DFT results

crystal	symmetry	system	theory	remark	result	measured
GaNbScC	P-6m2, no. 187	-	DFT (r2SCAN)	-	absorption of a small sphere in water (400 to 700 nm) 15 μm²/μm³; absorption of a small sphere in water (700 to 1350 nm) 4.0 μm²/μm³	-
Lu2BaO4	Cmcm, no. 63	at T = 600 K	DFT (r2SCAN)	-	lattice thermal conductivity 3.6 W/(m K); isotopically pure lattice thermal conductivity 3.6 W/(m K); lattice thermal conductivity in 100 nm grains 2.9 W/(m K); lattice thermal diffusivity 1.4 mm²/s; isochoric heat capacity 2.64 MJ/(m³ K); heat capacity weighted anharmonic linewidth percent of frequency 5.3	-
InSb2Se	-	sheet, two layers, parallel, Sb over In	rVV10	-	density of states within about 0.2 eV of the Fermi level 0.413 states/eV per atom; binding energy of the two layers 0.567 J/m²	-
GaCdSm	P-62m, no. 189	-	DFT (r2SCAN)	-	electrons per atom (filled shells, Sm 5d) 2.3; band centre from the Fermi level (filled shells, Sm 5d) -2.08 eV; electrons per atom (filled shells, Cd 4d) 9.9; band centre from the Fermi level (filled shells, Cd 4d) -9.30 eV; electrons per atom (filled shells, Ga 4s) 1.3; band centre from the Fermi level (filled shells, Ga 4s) -6.38 eV	-
BiAgCsBr6	C2, no. 5	-	r2SCAN+rVV10	-	electrons per atom (filled shells, Cs 5p) 6.0; band centre from the valence band top (filled shells, Cs 5p) -6.95 eV; electrons per atom (filled shells, Ag 4d) 9.6; band centre from the valence band top (filled shells, Ag 4d) -3.25 eV; electrons per atom (filled shells, Bi 6s) 2.0; band centre from the valence band top (filled shells, Bi 6s) -9.43 eV	-
AlAgS2	P3m1, no. 156	+0.5% equibiaxial strain in (10-10)	DFT-PBEsol	without LO-TO splitting	top optical phonon 443 cm-1	-
IrRuHf2	Cmcm, no. 63	-	DFT (r2SCAN)	-	absorption of a small sphere in water (400 to 700 nm) 11 μm²/μm³; absorption of a small sphere in water (700 to 1350 nm) 5.4 μm²/μm³	-
CsNH2	P1, no. 1	-	DFT (r2SCAN)	-	mean Bader charge (Cs) 0.82 e; mean Bader charge (N) -1.31 e; mean Bader charge (H) 0.25 e	-
PdK2As2	Cmcm, no. 63	-	G₀W₀@HSE06 with spin-orbit coupling	-	inversion energy by G0W0 (negative if inverted) 1.59 eV; margin of the class by G0W0 1.59 eV	-
ZrTiPd	P4/nmm	-1.6% biaxial strain in the (001) plane	PBEsol+DMFT	-	largest lasting moment of a d shell in the paramagnet 0.142 μB; largest instantaneous moment of a d shell 1.662 μB; mass enhancement of the quasiparticles 1.078	-
cubic NaCl(100)/rhombohedral Sr3P2O8(0001)	-	-	r2SCAN+rVV10 with HSE06 band edges	-	valence offset (film less substrate) -0.839 eV; conduction offset (film less substrate) -1.69 eV	-
monoclinic ZrO2	P21/c	interstitial F next to interstitial F	PBE0	the host may rearrange around F_i–F_i(0)	transition level above valence band (0/-2) 2.59 eV	-
AlMn2SrAsO3	I4mm, no. 107	-	DFT (r2SCAN)	-	density 5.15 g/cm³; cohesive energy 4.94 eV/atom	-
VSrF5	C2/c, no. 15	-	r2SCAN+U	-	net moment 0.00 μB/atom	-
Au2PtRhLa4	P2/m, no. 10	-	DFT (r2SCAN)	-	elastic constant (C11) 97.1 GPa; elastic constant (C12) 46.1 GPa; elastic constant (C13) 54.2 GPa; elastic constant (C22) 96.9 GPa; elastic constant (C23) 54.4 GPa; elastic constant (C33) 86.7 GPa	-
GaTi3C2	P63/mmc, no. 194	neutral vacancy on the titanium sublattice, 4f (1/3, 2/3, z) with z = 0.13, Ti-rich chemical potentials	DFT (r2SCAN)	-	unrelaxed formation energy 6.07 eV; change of net moment 0.0 μB	-
monoclinic HfS3(001)/trigonal CaCd2P2(0001)	-	-	r2SCAN+rVV10 with HSE06 band edges	-	valence offset (film less substrate) -1.89 eV; conduction offset (film less substrate) -1.57 eV	-
SnPdPtMg	F-43m, no. 216	-	hybrid DFT (HSE06)	without LO-TO splitting	top optical phonon 249 cm-1	-
AlHf2Si2	Immm, no. 71	+0.8% equibiaxial strain in (010)	DFT (r2SCAN)	-	lowest optical phonon at the zone centre (negative if imaginary) 93.51 cm⁻¹	-
C4H12AuN2O6	C2/c, no. 15	-	vdW-DF-cx	-	theoretical band gap 0.00 eV	-
Fe2CoAl	Pmmm	-	DFT (r2SCAN)	-	permittivity at 633 nm (ε1) -3.1; permittivity at 633 nm (ε2) 17	-
BaPd2SnS4	I-42m	-	DFT (r2SCAN)	-	elastic constant (C11) 120 GPa; elastic constant (C12) 80.8 GPa; elastic constant (C13) 40.9 GPa; elastic constant (C33) 69.5 GPa; elastic constant (C44) 17.6 GPa; elastic constant (C66) 37.7 GPa	-
Y3PdGa3Ge2	P-62m	-	DFT (r2SCAN)	-	wavelength (dip in reflectance) 560 nm; reflectance (dip in reflectance) 49 %	-
chalcopyrite InCuTe2	-	-	r2SCAN+rVV10	-	lattice thermal conductivity along a at 300 K by the Boltzmann equation in r2SCAN 8.20 W/(m K); lattice thermal conductivity along b at 300 K by the Boltzmann equation in r2SCAN 8.20 W/(m K); lattice thermal conductivity along c at 300 K by the Boltzmann equation in r2SCAN 8.04 W/(m K); free path beyond which half of the heat is carried at 300 K by the Boltzmann equation in r2SCAN 139.0 nm; mean lattice thermal conductivity with one isotope of each element at 300 K by the Boltzmann equation in r2SCAN 8.25 W/(m K); share of the heat-carrying phonons' scattering that is by four-phonon collisions at 300 K by the Boltzmann equation in r2SCAN 18.6 %	thermal conductivity = 4.9 W/(m K) (chalcopyrite, 300 K), thermal conductivity = 4.8 W/(m K) (300 K, less the electrons' part)